orthorhombic ZrMnTlF7 [Cmcm] by r²SCAN+U => shear modulus 27.4 GPa, Young's modulus 72.7 GPa, Poisson ratio 0.33, density 5.29 g/cm³, hydrostatic bulk modulus 68.2 GPa, universal anisotropy index 1.5
tetragonal NaIF4 [I4/mcm] by r²SCAN shifted to the HSE06 gap => onset of direct absorption at 1 per μm 4.48 eV, calculated onset above band gap 0.18 eV, onset of direct absorption at 10 per μm 6.04 eV, direct absorption at 589 nm 0.00 per μm, efficiency of an ideal solar cell 0.5 μm thick by direct absorption 0.0 %
LaCuMgS3 [P21/m] by r2SCAN meta-GGA => field gradient Vzz (La) 6.87 ×10²¹ V/m², field gradient's asymmetry (La) 0.60, quadrupole coupling size (La) 34.2 MHz, highest NQR line (La) 7.06 MHz, field gradient Vzz (Cu) 0.73 ×10²¹ V/m², field gradient's asymmetry (Cu) 0.22
gamma-S [P2/c] by r²SCAN+rVV10 => electron mass (at 15° from the normal to the bc plane) 1.5 m_e, electron mass (along b) 2.2 m_e, electron mass (at 15° from c) 4.2 m_e
rhombohedral Sr3InB3O9 [R-3], valence-band holes by r²SCAN + spin-orbit coupling (remark: The holes are so heavy that they may hop rather than move in bands, which the calculation assumes) => highest power factor over relaxation time (300 K) 8.6 ×10¹⁰ W/(m K² s), highest power factor over relaxation time (600 K) 8.0 ×10¹⁰ W/(m K² s), highest power factor over relaxation time (900 K) 6.9 ×10¹⁰ W/(m K² s)
tetragonal GaCd2CuTe4 [I-42m] by r²SCAN+rVV10 (remark: without LO-TO splitting) => highest zone-center phonon 195 cm-1
trigonal Bi2SrO6 [P-31m], Cr incorporated on the Bi sublattice, at the chemical potentials of the host's decomposition phases by r²SCAN with HSE06 band edges => formation energy with Fermi level in mid gap 2.07 eV
SrCo2Ga9 [P6/mmm] by r2SCAN meta-GGA => permittivity at 633 nm (ε1) 0.64, permittivity at 633 nm (ε2) 38
hexagonal Cr2Cs3I9 [P63/mmc] by r²SCAN+U+rVV10 => volume 40 Å³/atom [measured: volume = 40.33 Å³/atom (diffraction)]
trigonal MgSiTeO6 [P-31c], (10-10) face, terminated by SiO2 (out of SiTeO2), with 2 O, Te (out of SiTeO2) and 2 O beneath by r2SCAN meta-GGA => filled surface states above valence top 0.73 eV, empty surface states below conduction bottom 1.95 eV, tensile surface stress averaged over directions -1.8 N/m
Ti2MoFe [Pmma] by r2SCAN meta-GGA => nearest neighbours (Ti–Fe) 2.57 Å, nearest neighbours (Ti–Mo) 2.65 Å
orthorhombic TmAsS [Pnma] by r2SCAN meta-GGA (remark: may be too low, without LO-TO splitting) => highest phonon frequency 310 cm-1
orthorhombic VMnCuS4 [Imma] by r2SCAN meta-GGA => states at the Fermi level 0.32 per eV per atom
TiN in contact with ZnSe (001) by r2SCAN meta-GGA => interface energy 1.23 J/m²
kesterite ZnAg2SiSe4 by HSE06 hybrid DFT => bulk modulus in HSE06 54 GPa, shear modulus in HSE06 18 GPa, Young's modulus in HSE06 49 GPa
trigonal PbNa2F6 [P-31m] by r2SCAN meta-GGA => nearest neighbours (Pb–F) 2.08 Å, nearest neighbours (Na–F) 2.27 Å
monoclinic Pu3AgK2O12 [C2/m] by r2SCAN meta-GGA => volume 16 Å³/atom
triclinic VNa4O4 [P-1] by r2SCAN meta-GGA => formation energy -2.1 eV/atom
tetragonal NbHf2Ge2 [P4/mbm] by DFT-LDA (remark: doubtful: it includes the strain energy of another functional's geometry) => formation energy -0.7 eV/atom
K2NiF4-type CoLaSrO4 [I4mm], 600 K by r²SCAN+U => lattice thermal conductivity (a) 3.9 W/(m K), lattice thermal conductivity (b) 3.9 W/(m K), lattice thermal conductivity (c) 3.3 W/(m K)
Al19CrO30 [P1] by r²SCAN+U shifted to the HSE06 gap => refractive index at 589 nm (at 31° from b) 1.72, refractive index at 589 nm (at 12° from a) 1.73, refractive index at 589 nm (at 17° from c) 1.73
rhombohedral CeLi8Se6 [R-3] by HSE06 hybrid DFT => calculated band gap 2.1 eV
hexagonal ZnCa2Ge3 [P63/mmc] by r2SCAN meta-GGA => volume 22 Å³/atom
orthorhombic Al5Mn [Amm2] by AM05 => volume 14 Å³/atom